Experiment gives H2CdO2 (P-3m1) a band gap of 4.45 eV (nanostructure, 40 nm, optical absorption). GW (G0W0 from PBE) predicts that H2CdO2 (P-3m1) (-0.8% biaxial strain in the (0001) plane) has a calculated E_gap of 3.39 eV.
PBE0 gives SiSn (P63mc) a calculated E_gap of 1.51 eV.
PBE0 gives SrSnN2 (R-3m) a calculated E_gap of 2.95 eV.
r2SCAN+U gives LiCo2AlO4 (Pmn21) a calculated E_gap of 2.82 eV.
Experiment gives CaS (Fm-3m) a band gap of 4.41 eV. PBE+D3(BJ) predicts that rock-salt CaS (Fm-3m) has a calculated E_gap of 2.32 eV.
Measurements on ScB2 (P6/mmm) at ambient pressure find a band gap of 0 eV (a metal, no gap). DFT-r2SCAN gives AlB2-type ScB2 (P6/mmm) (at 5 GPa) a calculated E_gap of 0.00 eV.
DD-r2SCANH gives orthorhombic BeSiN2 (Pna21) a calculated E_gap of 7.54 eV.
DFT-HSE06 predicts that BiAu3S3 (P63) has a calculated E_gap of 1.53 eV.
DFT-PBE gives Ti4SiTe2 (I4/mcm) a calculated E_gap of 0.00 eV.
DFT-HSE06 gives LaCuS2 (R-3m) a calculated E_gap of 3.36 eV.
DD-r2SCANH with spin-orbit coupling gives NaIO2F2 (Cmcm) a calculated E_gap of 8.19 eV.
DFT-PBE predicts that La2YLuO6 (P3m1) (+1.5% uniaxial strain along [11-20]) has a calculated E_gap of 3.45 eV.
DFT-HSE06 gives AuAlC2N4 (C2/m) a calculated E_gap of 3.28 eV.
DFT-HSE06 gives CsK2Ag3P2 (R-3m) a calculated E_gap of 1.72 eV.
As measured, CdSe (F-43m) has a band gap of 1.7 eV (zincblende, 300 K). DFT-HSE06 gives zinc-blende CdSe a calculated E_gap of 1.23 eV.
HSE06@PBE gives Ga2InN3 (I-4m2) a calculated E_gap of 1.78 eV.
DFT-HSE06 predicts that Li4In2O5 (Cmmm) has a calculated E_gap of 3.06 eV.
Experiment gives Sn (I41/amd) a band gap of 0 eV (a metal, no gap). LAK predicts that β-Sn (I41/amd) has a calculated E_gap of 0.00 eV.
DD-RSH-CAM gives NaBeP (P-6m2) a calculated E_gap of 1.58 eV.
DFT-r2SCAN predicts that Rb3AgBr4 (Pm-3m) has a calculated E_gap of 2.08 eV.
DFT-HSE06 predicts that chalcopyrite-type LiPN2 has a calculated E_gap of 5.14 eV.
DFT-r2SCAN gives TaNbN (P31m) a calculated E_gap of 0.00 eV.
DFT-PBE gives Sn2Ge3SeTe4 (Cm) (remark: doubtful: the gap is so narrow that the bands may be crossed or inverted) a calculated E_gap of 0.12 eV.
PBEsol+SOC gives Zr2CP (P-3m1) a calculated E_gap of 0.00 eV.
When Cd2P3I (C2/c) is measured, the band gap is 1.74 eV (powder). r2SCAN+rVV10 predicts that Cd2P3I (C2/c) has a calculated E_gap of 1.40 eV.
DFT-PBEsol gives GaAl2BN4 (I-42m) a calculated E_gap of 2.97 eV.
Experiment gives La3Ga (Pm-3m) a band gap of 0 eV (Cu3Au type, a metal, no gap). DFT-r2SCAN predicts that La3Ga (Pm-3m) has a calculated E_gap of 0.00 eV.
Experimentally, Cu3SbS4 (I-42m) has a band gap of 0.74 eV (famatinite, 298 K). optB88-vdW predicts that famatinite Cu3SbS4 (I-42m) has a calculated E_gap of 0.00 eV.
HSE06+D3 gives BiBr3 (R-3c) a calculated E_gap of 2.33 eV.
DFT-HSE06 predicts that Rb2PtS2 (Immm) has a calculated E_gap of 2.35 eV.
DFT-HSE06 gives AlTaO4 (P-421m) a calculated E_gap of 4.37 eV.
DFT-r2SCAN gives NbRhSi (Pnma) a calculated E_gap of 0.00 eV.